Computed values

r²SCAN + SOC predicts that holes in Bi5CuS8 in C2 (remark: The undoped crystal's own electrons and holes change the coefficient by 10 μV/K or more up to 10²⁰ per cm³ at 300 K, up to 10²⁰ at 600 K and up to 10²¹ at 900 K, and the second set's often at heavier doping and lower temperature too. Those values, of which some even have their sign reversed, hang on the overlap, and on giving electrons and holes the same relaxation time. r2SCAN can close a real gap. HSE06 gives these bands a gap of 0.32 eV) has a Seebeck coefficient at 300 K (doping 1e+18 per cm³) of -20 μV/K, a Seebeck coefficient at 300 K (doping 1e+19 per cm³) of 11 μV/K, a Seebeck coefficient at 300 K (doping 1e+20 per cm³) of 121 μV/K and a Seebeck coefficient at 300 K (doping 1e+21 per cm³) of 39 μV/K. r2SCAN meta-GGA predicts that Sc2ZrPdCu2Al3 in Amm2 has an electrons per atom (filled shells, Cu 3d) of 9.6, a band centre from the Fermi level (filled shells, Cu 3d) of -3.42 eV, an electrons per atom (filled shells, Al 3p) of 2.5 and a band centre from the Fermi level (filled shells, Al 3p) of -2.75 eV. r2SCAN meta-GGA gives Ba3B6O11(OH)2 in Pc (at 300 kelvin) a median speed (heat carriers along the best direction) of 2.8 km/s and a median lifetime (heat carriers along the best direction) of 1.4 ps. r²SCAN shifted to the HSE06 gap predicts that MgPtIrO6 in P-31c has a computed onset above band gap of 0.04 eV, an onset of direct absorption at 10 per μm of 1.37 eV, a direct absorption at 589 nm of 46 per μm and an efficiency of an ideal solar cell 0.5 μm thick by direct absorption of 31.5 %. r²SCAN+rVV10 gives KDyMgBr6 in P-31c a volume of 33.2 Å³/atom. r2SCAN meta-GGA gives Rh2P on ZnO(0001) an interface energy of 1.64 J/m². HSE06 hybrid DFT predicts that Na2PdC2 in P-3m1 (uniaxially strained by -2.4% along [0001]) has a computed smallest direct gap of 1.580 eV, an energy relative to the unstrained cell of 12.39 meV/atom and a uniaxial stress, positive in tension of -9.158 GPa. As measured, unstrained Na2PdC2 (P-3m1) has a smallest direct gap of 2.09 eV (powder, diffuse reflectance). HSE06 hybrid DFT predicts that Ca3YMn4O12 in Pm has a computed gap of one spin of 4.08 eV. r²SCAN+U gives CrVO4 in C2/m a site moments (Cr) of 2.32 μB and a site moments (V) of 0.19 μB. Experiment gives CrVO4 (Cmcm) an ordered moment of 2.1 μB (powder, for Cr, 4.2 K, low-resolution neutron diffraction). r2SCAN meta-GGA gives moissanite-6H (carborundum) a Frohlich coupling (hole) of 0.60 and a Frohlich coupling (electron) of 0.47. HSE06, on the structure from r²SCAN+rVV10, of the electrons alone, at long wavelengths predicts that orthorhombic barium indium oxide has a birefringence in HSE06 of 0.074 and a refractive index in HSE06 of 1.967. r2SCAN meta-GGA predicts that ordered CuGaTe0.5S1.5 in C2 has a bulk modulus of 75 GPa. r²SCAN+rVV10 on a learned potential's paths predicts that Ag diffusing interstitially in silver aluminum ditelluride in I-42d (ion charge: 1, path: the easiest) has a migration barrier of 0.16 eV. r²SCAN+rVV10 gives Rb3K2NaBr6 in C2/m an electron effective mass of 0.38 m_e. r2SCAN meta-GGA predicts that CrNi6Al in P4/mmm has a width of hyperbolic range of 0.00 eV and a mean interband ε2 from 800 to 2500 nm of 53. r2SCAN meta-GGA gives ilmenite-type NaNbO3 in R-3 an electron effective mass of 2.30 m_e. r²SCAN+rVV10 gives the Rh (110)–MoTe2 monolayer interface a unrelaxed work of separation of 1.747 J/m², a spacing of 2.277 Å and a work function of the contact of 4.541 eV. HSE06 + SOC gives Cu2HgSiTe2S2 in C2 a undoped conductivity over relaxation time (best conducting, 600 K) of 0.00031 ×10¹⁸ per Ω m s, a undoped conductivity over relaxation time (best conducting, 900 K) of 0.014 ×10¹⁸ per Ω m s, a undoped conductivity over relaxation time (second, 600 K) of 0.00027 ×10¹⁸ per Ω m s, a undoped conductivity over relaxation time (second, 900 K) of 0.013 ×10¹⁸ per Ω m s, a undoped conductivity over relaxation time (third, 600 K) of 0.00017 ×10¹⁸ per Ω m s and a undoped conductivity over relaxation time (third, 900 K) of 0.0079 ×10¹⁸ per Ω m s. r2SCAN meta-GGA gives Na2GdYO4 in I-4m2 a Neel temperature of 1.8 K, a mean field temperature of 4.2 K, a Curie Weiss temperature of -4.4 K, a magnon bandwidth of 0.32 meV and a fastest magnon speed of 0.16 km/s. r2SCAN meta-GGA gives KIrS2 in P-3m1 a shear modulus (Hill average) of 43.72 GPa, a Young's modulus (Hill average) of 110.6 GPa, an elastic constant C11 of 167.8 GPa, an elastic constant C12 of 57.88 GPa and an elastic constant C13 of 39.16 GPa. HSE06 + SOC gives n-type conduction in RuSi4P4 in P1 a Seebeck coefficient at 900 K (doping 1e+18 per cm³) of -696 μV/K, a Seebeck coefficient at 900 K (doping 1e+19 per cm³) of -498 μV/K, a Seebeck coefficient at 900 K (doping 1e+20 per cm³) of -307 μV/K and a Seebeck coefficient at 900 K (doping 1e+21 per cm³) of -148 μV/K. r²SCAN+rVV10 predicts that NiGaAlS4 in Imma has a density of 3.87 g/cm³ and a cohesive energy of 4.34 eV/atom. r²SCAN+rVV10 gives Cmc21 SrBi2Ta2O9(100) on P4/nmm WO3(001) a work of separation of 1.15 J/m², a shortest distance across of 2.14 Å and an interface dipole of 0.25 eV. r2SCAN meta-GGA predicts that SrFe2AsN in Cmcm has a magnetic moment of 0.00 μB/atom. HISS gives the (100) surface of Ti5In2Sn in I4/mmm (10.3 Å film) (remark: doubtful: it includes the strain energy of another functional's geometry) a surface energy of 1.72 J/m2. r²SCAN+rVV10 predicts that IrSiTe in R-3m (nonmagnetic calculation) has a formation energy of -0.46 eV/atom. r²SCAN+D4 gives trigonal elemental selenium in P3_121 ((10-10) biaxial strain, ε = -1%) a computed smallest direct gap of 1.449 eV. Experiment gives unstrained Se (P3221) a smallest direct gap of 1.95 eV (at an unstated temperature). r2SCAN meta-GGA predicts that Zr2Pd9Ge in P4/mmm has a permittivity at 633 nm (ε1) of 14 and a permittivity at 633 nm (ε2) of 32. r²SCAN+rVV10 predicts that Ba4Mg2RhCu in P-6m2 has a density of 3.97 g/cm³. r2SCAN meta-GGA gives SrPtAu in Imma a resistivity times mean free path along worst axis of 29.0 ×10⁻¹⁶ Ω m². r²SCAN + SOC gives n-type conduction in ammonium metaarsenite in P2_1/c a Seebeck coefficient at 300 K (doping 1e+18 per cm³) of -629 μV/K, a Seebeck coefficient at 300 K (doping 1e+19 per cm³) of -432 μV/K, a Seebeck coefficient at 300 K (doping 1e+20 per cm³) of -240 μV/K and a Seebeck coefficient at 300 K (doping 1e+21 per cm³) of -87 μV/K. r2SCAN meta-GGA gives Sc2BiS in R-3m a shear modulus of 48 GPa and a Young's modulus of 120 GPa.